First-principles data

Crystal & Symmetry & System & Theory & Remark & Result & experimental value \\
\hline
tetragonal CuFeCl$_{4}$ & P$\bar{4}$2c, tetragonal & - & DFT-r2SCAN & - & calculated density 2.92 g/cc; E$_{coh}$ 3.27 eV per atom & - \\
TlSO3Cl & P21/m, #11 & - & rev-vdW-DF2 & - & atomic volume 19.1 Å³ per atom & - \\
cubic K$_{2}$Sn$_{2}$O$_{3}$ & - & - & DFT-r2SCAN & without LO-TO splitting & top zone-centre optical mode 658 cm^-1 & - \\
Li5Mg3 & Cmmm & - & DFT (LDA) & - & bulk modulus B$_{0}$ 25 GPa & - \\
orthorhombic yttrium orthoaluminate & Imma, orthorhombic & - & DFT-r2SCAN & - & net spin moment 0.00 μB/atom & - \\
tiemannite (mercury selenide) & - & - & B3LYP & - & calculated E$_{g}$ 0.00 eV & band gap = 0.0 eV (zero-gap material) \\
hexagonal Ra$_{2}$GdBiO$_{6}$ & P6$_{3}$mc, hexagonal & - & DFT-r2SCAN & - & calculated density 8.36 g/cc; signed distance to the hull of all other phases (positive above) 104 meV per atom; E$_{coh}$ 5.10 eV per atom & - \\
tetragonal K$_{2}$Zn(CO$_{3}$)$_{2}$ & P$\bar{4}$, tetragonal & - & DFT-r2SCAN & - & calculated density 2.18 g/cc; signed distance to the hull of all other phases (positive above) 95 meV per atom; E$_{coh}$ 4.89 eV per atom & - \\
TiRuOsGe & P4/nmm & - & DFT-PBE & - & atomic volume 14.2 Å³ per atom & - \\
rhombohedral germanium telluride & - & +2% equibiaxial strain in (0001) & PET-OMAD-S (machine-learned potential) & - & atomic volume 26.4 Å³ per atom & unstrained GeTe (Fm-3m): volume = 26.81 Å³/atom (diffraction) \\
cubic La$_{4}$Ge$_{3}$ & I$\bar{4}$3d, cubic & - & DFT-PBE & - & net spin moment 0.00 μB/atom & - \\
ordered InSe$_{0.5}$S$_{0.5}$ & - & sheet, 2L, θ = 180°, Se atop S & PBE+D3(BJ) & - & interlayer binding energy of the bilayer 0.185 J/m^2 & - \\